Calculated properties

We ran HSE06 on tetragonal InP (indium phosphide) in P42/mnm, #136 and found that its volume is 27.1 Å³/atom. Experimentally, InP (F-43m) has a volume of 25.27 Å³/atom (diffraction).

We ran r²SCAN on marcasite ruthenium diphosphide and found that its density is 6.19 g/cm³, its energy above competing phases is -76 meV/atom and its cohesive energy is 5.05 eV/atom. When RuP2 (Pnnm) is measured, the density is 6.261 g/cm³ (x-ray).

When La3GaO in Pm-3m is calculated with PBEsol, the formation energy is -1.44 eV/atom.

When C17H17NO4Zn in C2 is calculated with r²SCAN+rVV10, the energy above hull is 150 meV/atom, the cohesive energy is 4.99 eV/atom and the density is 1.58 g/cm³.

When orthorhombic TaRhSi in Pnma, #62 is calculated with Meep, on r²SCAN, the wire-grid extinction ratio at 365 nm is 35.5 dB and the wire-grid transmittance at 365 nm is 64 %.

When tetragonal Zr2TiRh in P4/mmm, #123 is calculated with PBEsol, the formation energy is -0.39 eV/atom.

When the (010) surface of SrAgVTe3 in P21/m (8.4 Å film) is calculated with r²SCAN, the surface electron affinity is 4.35 eV.

When monoclinic SiTe (silicon monotelluride) in Cm, #8 is calculated with r²SCAN+rVV10, the electron mass (at 5° from c) is 0.21 m_e, the electron mass (at 5° from the normal to the bc plane) is 0.67 m_e and the electron mass (along b) is 1.6 m_e.

When tetragonal Hf2ZrZn in P4/mmm, #123 is calculated with r²SCAN, the nearest neighbours (Hf–Zn) is 2.88 Å and the nearest neighbours (Hf–Zr) is 3.15 Å.

We ran r²SCAN on tetragonal Zr5Co4Ru in P4/mmm, #123 and found that its absorption of a small sphere in water (400 to 700 nm) is 10 μm²/μm³ and its absorption of a small sphere in water (700 to 1350 nm) is 6.7 μm²/μm³.

We ran r²SCAN on orthorhombic CrFeRu2 in Amm2, #38 and found that its electrons per atom (filled shells, Cr 3d) is 5.0, its band centre from the Fermi level (filled shells, Cr 3d) is -2.41 eV, its electrons per atom (filled shells, Fe 3d) is 6.6, its band centre from the Fermi level (filled shells, Fe 3d) is -3.21 eV, its electrons per atom (filled shells, Ru 4d) is 7.3 and its band centre from the Fermi level (filled shells, Ru 4d) is -2.90 eV.

We ran r²SCAN on orthorhombic Hf2PdSi2 in Immm, #71 and found that its volume is 16.5 Å³/atom.

We ran r²SCAN + SOC on cubic Fe12CoGe3 in Pm-3m, #221 and found that its orbital moments (spins along a, Co) is 0.069 μB and its orbital moments (spins along a, Ge) is 0.002 μB.

We ran r²SCAN on tetragonal LaY2AlN in P4/mmm, #123 and found that its mean Bader basin volume (La) is 23.9 Å³, its mean Bader basin volume (Y) is 18.2 Å³, its mean Bader basin volume (Al) is 41.1 Å³ and its mean Bader basin volume (N) is 15.5 Å³.

When ZrNb2Mo2 in Cmcm is calculated with r²SCAN, the colour CIELAB (L*) is 81, the colour CIELAB (a*) is 1, the colour CIELAB (b*) is 4 and the colour CIELAB (C*) is 4.

When γ-FeO(OH) in Cmc21 is calculated with r²SCAN+U+rVV10, the mean Bader charge (Fe) is 1.94 e, the mean Bader charge (O) is -1.29 e and the mean Bader charge (H) is 0.64 e.

We ran HSE06 on tetragonal Ba2GdO4 in I4/mmm, #139 and found that its calculated band gap is 0.00 eV.

When rhombohedral KGaC2O6 in R-3, #148 (using the KAlC2O6 cell parameters) is calculated with r²SCAN, the mean distance to the nearest neighbour is 1.484 Å and the mean distance from the Ga site to its 6 nearest neighbours is 1.958 Å.

We ran r²SCAN on cubic TaMnRuSi in F-43m, #216 and found that its mean Bader basin volume (Ta) is 12.3 Å³, its mean Bader basin volume (Mn) is 11.4 Å³, its mean Bader basin volume (Ru) is 16.5 Å³ and its mean Bader basin volume (Si) is 12.8 Å³.

When Y4Ag3 in I4/mmm is calculated with r²SCAN, the wavelength (dip in reflectance) is 520 nm and the reflectance (dip in reflectance) is 46 %.

When cubic Fr2LiYbBr6 in Fm-3m, #225 is calculated with r²SCAN+rVV10, the formation energy is -1.97 eV/atom.

We ran r²SCAN+rVV10 on C4H21NO6 in P21/m and found that its shear modulus is 7.1 GPa, its Young's modulus is 18.6 GPa, its Poisson ratio is 0.30, its density is 1.23 g/cm³, its hydrostatic bulk modulus is 15.3 GPa and its universal anisotropy index is 0.91.

When half-Heusler TiIrAs (P = 2 GPa) is calculated with PBEsol, the volume is 16.7 Å³/atom.

We ran r²SCAN on tetragonal Y2FeAl8 in P4/mmm, #123 and found that its field gradient Vzz (Y) is -0.49 ×10²¹ V/m², its field gradient's asymmetry (Y) is 0.00, its field gradient Vzz (Fe) is 0.65 ×10²¹ V/m² and its field gradient's asymmetry (Fe) is 0.00.

When NiBO3 in R-3c is calculated with r²SCAN+U, the formation energy is -1.76 eV/atom.

We ran DD-RSH-CAM on a S-on-Cd antisite defect in orthorhombic ordered Hg0.75Cd0.25S in Pmn21, #31 (remark: further charges may be stable) and found that its transition level above valence band (+1/0) is 0.75 eV and its transition level below conduction band (+1/0) is 0.37 eV.

We ran r²SCAN on a (10-11)-oriented surface of rhombohedral Ba3ZnO4 in R-3c, #167 (terminated by a half layer of BaZnO over Ba, from the bulk band edges) and found that its surface ionization energy is 3.40 eV.

We ran r²SCAN on orthorhombic CaRhIn2 in Pnma, #62 and found that its shear modulus is 33 GPa and its Young's modulus is 86 GPa.

When cubic NbCoRhZn in F-43m, #216 is calculated with r²SCAN, the unscreened plasma energy of free electrons is 2.46 eV, the lowest plasmon is 15.39 eV, the sunlight absorbed by an opaque piece is 45 %, the daylight through a 10 nm film is 15 % and the mean interband ε2 from 800 to 2500 nm is 29.

We ran PET-OMat-S (machine-learned potential) on tetragonal Ta8In in I4/mmm, #139 (remark: without LO-TO splitting) and found that its highest zone-center phonon is 168 cm-1.

When cubic Fr2NaHgF6 in Fm-3m, #225 is calculated with r²SCAN, the magnetic moment is 0.10 μB/atom.

When a (0001)-oriented surface of hexagonal BaAl(BO3)F2 (BABF) in P-62c, #190 (terminated by F over Ba, from the bulk band edges) is calculated with HSE06, the surface ionization energy is 7.26 eV.